[r²SCAN] CoCuSn2Zr2 (P3m1): largest atomic moment = 0.75 μB, magnetisation = 0.00 T, size of the spin polarisation at Fermi level = 0.00 %, lead of parallel spins over the best other order = -7 meV per magnetic atom
[r²SCAN] Au4Cu (R-3m), (01-18) facet: work function = 5.1 eV
[r²SCAN+rVV10] Cl6CsRbSn2 (C2/c): mean Bader basin volume (Cs) = 38.6 Å³, mean Bader basin volume (Rb) = 28.8 Å³, mean Bader basin volume (Sn) = 28.7 Å³, mean Bader basin volume (Cl) = 35.5 Å³
[r²SCAN] Pt2TiV (P4/mmm): states at the Fermi level per eV per atom of its element (Ti 3d) = 0.63, states at the Fermi level per eV per atom of its element (V 3d) = 0.82, states at the Fermi level per eV per atom of its element (Pt 5d) = 0.18
[HSE] InGa2TiBr6 (P-1): computed least direct gap = 1.34 eV
[rev-vdW-DF2] RuRh3 (P63/mmc), (0001) surface, 4.3 Å film (remark: doubtful: it includes the strain energy of another functional's geometry): surface energy = 2.5 J/m2
[r²SCAN] BaCaPb4 (Pnma): mean distance from Ca to its 9 nearest neighbours = 3.495 Å
[HSE] NTi3 (P6_322), neutral vacancy on the Ti sublattice (V_Ti), 24-atom supercell, N-rich conditions (remark: doubtful: it includes the strain energy of another functional's geometry): formation energy = 2.7 eV
[DFT-LDA] CuSiY2 (Amm2): shear modulus = 46 GPa, Young's modulus = 117 GPa
[r²SCAN+rVV10] Rb3Tl3As2 (Cmcm): field gradient Vzz (As) = -9.03 ×10²¹ V/m², field gradient's asymmetry (As) = 0.54, quadrupole coupling size (As) = 67.9 MHz, highest NQR line (As) = 35.6 MHz
[r²SCAN] Ac2BrH2P (P-3m1): lattice constant a = 4.298 Å, lattice constant c = 8.458 Å
[r²SCAN] HfPd6Pt5 (Immm): electrons per atom (filled shells, Hf 5d) = 2.7, band centre from the Fermi level (filled shells, Hf 5d) = -3.46 eV, electrons per atom (filled shells, Pd 4d) = 9.3, band centre from the Fermi level (filled shells, Pd 4d) = -2.85 eV, electrons per atom (filled shells, Pt 5d) = 9.0, band centre from the Fermi level (filled shells, Pt 5d) = -3.05 eV
[r²SCAN] CuInPdPt (I-4m2): electrons per atom (filled shells, Pd 4d) = 9.4, band centre from the Fermi level (filled shells, Pd 4d) = -3.12 eV, electrons per atom (filled shells, Pt 5d) = 9.1, band centre from the Fermi level (filled shells, Pt 5d) = -3.25 eV, electrons per atom (filled shells, Cu 3d) = 9.8, band centre from the Fermi level (filled shells, Cu 3d) = -2.50 eV
[r²SCAN] IrRhTiZn (F-43m), (111) facet, terminated by half a layer of Rh, with Ti beneath and, on the other side, terminated by half a layer of Rh, with Zn beneath: mean surface energy = 2.71 J/m², mean tensile surface stress averaged over directions = 1.7 N/m
[r²SCAN and r²SCAN+rVV10] GaInTe3 (Cc) (remark: signs depend on the cell's orientation): electrons' part of the Pockels coefficient (r33) = -10.7 pm/V, electrons' part of the Pockels coefficient (r21) = -5.81 pm/V, electrons' part of the Pockels coefficient (r62) = -5.65 pm/V, electrons' part of the Pockels coefficient (r23) = 3.94 pm/V, electrons' part of the Pockels coefficient (r42) = 3.66 pm/V, electrons' part of the Pockels coefficient (r51) = 2.70 pm/V
[BSE on r²SCAN] CdCu2S3SeSn (Cm): linear dichroism of the S K edge = 0.27 Mb, depth of the S K edge's first peak under the conduction band by the Bethe-Salpeter equation = -0.3 eV
[SevenNet-0 (machine-learned potential)] Co3Pt5 (Pmm2): lowest optical phonon at the zone centre (negative if imaginary) = 30.38 cm⁻¹
[r²SCAN+rVV10] Ba5OP2Se (Cmc2_1): mean Bader basin volume (Ba) = 28.8 Å³, mean Bader basin volume (P) = 42.2 Å³, mean Bader basin volume (O) = 17.6 Å³, mean Bader basin volume (Se) = 41.8 Å³
[r²SCAN] AuRuTa (I4mm): formation energy = -0.2 eV/atom
[r²SCAN with HSE06 band edges] wurtzite GaN (P63mc), Ba on Ga's site (remark: further charges may be stable): transition level above valence band (0/-1) = 1.16 eV, transition level below conduction band (0/-1) = 2.04 eV
[r²SCAN] beta-As2BaZn2 (I4/mmm): bulk over shear modulus = 1.98, longitudinal sound speed = 3.90 km/s, transverse sound speed = 2.14 km/s, mean sound speed = 2.39 km/s, Debye temperature = 250 K, minimum lattice thermal conductivity = 0.56 W/(m K)
[r²SCAN] AuS2Sc4Se (P2/m): nearest neighbours (Sc–S) = 2.61 Å, nearest neighbours (Au–Sc) = 2.74 Å, nearest neighbours (Sc–Se) = 2.75 Å
[r²SCAN shifted to the HSE06 gap] Li2O12P4Pd (P-1): refractive index at 589 nm (at 49° from a) = 1.58, refractive index at 589 nm (at 52° from c) = 1.66, refractive index at 589 nm (at 42° from a) = 1.73
[r²SCAN] Co4Ga2O9 (P-3c1): computed band gap = 1.4 eV
[r²SCAN+rVV10] NbSe2Te (P2/m): states at the Fermi level = 0.52 per eV per atom
[r²SCAN] B6Zr5 (Cmmm): electrons per atom (filled shells, Zr 4d) = 2.9, band centre from the Fermi level (filled shells, Zr 4d) = -2.24 eV, electrons per atom (filled shells, B 2p) = 2.5, band centre from the Fermi level (filled shells, B 2p) = -3.49 eV
[r²SCANh] S4SrY2 (P2/m): computed band gap = 2.6 eV [measured: S4SrY2 (orthorhombic, Pnma): band gap 3.1 eV]
[HSE] MgMnSi (P4/nmm) (remark: doubtful): bulk modulus = 62 GPa
[r²SCAN+SOC] KH2PO4 (P-1), holes (remark: The holes are so heavy that they may hop rather than move in bands, which the calculation assumes): Seebeck coefficient at 900 K (doping 1e+18 per cm³) = 809 μV/K, Seebeck coefficient at 900 K (doping 1e+19 per cm³) = 610 μV/K, Seebeck coefficient at 900 K (doping 1e+20 per cm³) = 412 μV/K, Seebeck coefficient at 900 K (doping 1e+21 per cm³) = 211 μV/K
[r²SCAN] hexagonal germania (remark: without LO-TO splitting): highest zone-center phonon = 944 cm-1 [measured: highest zone-centre phonon 960 cm⁻¹ (Raman)]
[HSE] fluorite calcium fluoride, Na-H pair (Na_Ca–H_i): transition level above valence band (+1/0) = 0.76 eV, transition level below conduction band (+1/0) = 8.69 eV, transition level above valence band (0/-2) = 6.75 eV, transition level below conduction band (0/-2) = 2.70 eV
[ensemble Monte Carlo (on r²SCAN's valleys corrected by HSE06, with an input set by hand)] wurtzite magnesium sulphide, bands: hse06, direction: fastest, kelvin: 600, field: 100, length: 50, height: 1.75 (remark: with an input chosen by hand): mean velocity of electrons over their first 50 nm at 100 kV/cm and 600 K = 0.69 10⁷ cm/s, electron mobility along the field by Monte Carlo at 600 K = 80 cm²/(V s)